Simulation summary

* BaTiN₂ (space group P4/nmm): DFT-PBEsol volume 15.5 Å³/atom
* LuNi2B2C (space group I4/mmm): DFT-r2SCAN volume 10.4 Å³/atom
* delafossite AgAlO₂ (space group R3̄m): PET-OMat-S+D3(BJ) (machine-learned potential) volume 11.1 Å³/atom [experimental value: AgAlO2 (P63/mmc): volume = 11.09 Å³/atom (diffraction)]
* Cd2Hg2ZnSe5 (space group R3m), -1.2% biaxial strain in the (10-10) plane: DFT (LDA) volume 26.5 Å³/atom
* Ti₂TaSn (space group P4₂/mmc): DFT-r2SCAN volume 18.1 Å³/atom
* Mg₆ZnO₇ (space group R3̄m): PET-OMat-S (machine-learned potential) volume 9.7 Å³/atom
* Ir2SiGeP2 (space group Pm), 1 + 1 superlattice: WC volume 15.4 Å³/atom
* NpSbSe (space group P4/nmm): DFT-HSE06 volume 26.2 Å³/atom